First-principles data

- Ba2PrSbO6 (R-3), electrons: r2SCAN with spin–orbit coupling maximum power factor divided by relaxation time at room temperature 11 ×10¹⁰ W/(m K² s), maximum power factor divided by relaxation time at 600 K 30 ×10¹⁰ W/(m K² s), maximum power factor divided by relaxation time at 900 K 50 ×10¹⁰ W/(m K² s)
- Hf4ZrN4 (I4/m, #87), biaxially strained by -1.5% in the (001) plane, cell otherwise fixed: DFT-HSE06 calculated E_gap 0.00 eV
- B4 ZnO, N–Li defect pair (N_O–Li_i): DFT-r2SCAN (0/+1) CTL above the VBM 0.10 eV
- ZnC (P-3m1, #164): r2SCAN+rVV10 real relative permittivity (n² − k²) at 633 nm -0.60, imaginary dielectric function ε2(633 nm) 6.6
- chalcopyrite AgInTe2(110)/cubic GaP(110) stack: r2SCAN+rVV10 with HSE06 band edges valence band offset (film relative to the substrate) 0.22 eV, conduction band offset (film relative to the substrate) -1.20 eV
- Zr4InSiC2 (P-6m2, #187): DFT-r2SCAN E_f -0.86 eV/atom
- BiO2 (C2/c, #15), -0.8% strain applied along the [100] axis: vdW-DF3-opt2 volume per atom 14.3 A^3/atom; vs measured: unstrained BiO2 (C2/c): volume = 13.98 Å³/atom (diffraction)
- Er3BeCrS7 (P6_3, #173), temperature: 600 K: DFT-r2SCAN lattice component of thermal conductivity (κl) 0.97 W/m-K, lattice thermal conductivity κl in the absence of isotopic disorder 0.98 W/m-K, lattice thermal conductivity of a polycrystal with 100 nm grains 0.83 W/m-K, lattice thermal diffusivity αL 0.47 mm²/s, heat capacity at constant volume (Cv) 2.06 MJ/(m³ K), heat-capacity-weighted mean anharmonic linewidth relative to frequency (%) 3.9
- Rb3V2Cl2F5 (I4/mmm): r2SCAN+U E_f -2.74 eV/atom
- calcite-type InBO3 (R-3c): r2SCAN+rVV10 volumetric mass density 5.54 g/cm3, energy relative to competing phases -95 meV per atom, cohesive energy 5.81 eV/atom
- Ag2In2TeSe3 (C2, #5), Ag vacancy: DFT-HSE06 (−1/0) CTL above the VBM 0.05 eV, (−1/0) CTL below the CBM 0.88 eV
- C12H17NO4 (C2/c): r2SCAN+rVV10 volume per atom 8.6 A^3/atom